With r2SCAN, we obtain for Ti in Fm-3m (at 4 GPa) a density of states within about 0.2 eV of the Fermi level of 1.504 states/eV per atom, a mean Fermi velocity of 3.670 10⁵ m/s, a Drude plasma energy (mean over directions) of 5.888 eV and a resistivity times mean free path, ρλ (mean over directions) of 5.676 10⁻¹⁶ Ω m². Measurements on Ti (P63/mmc) at ambient pressure find a plasma energy of 2.52 eV (Drude fit by eye to infrared optical constants).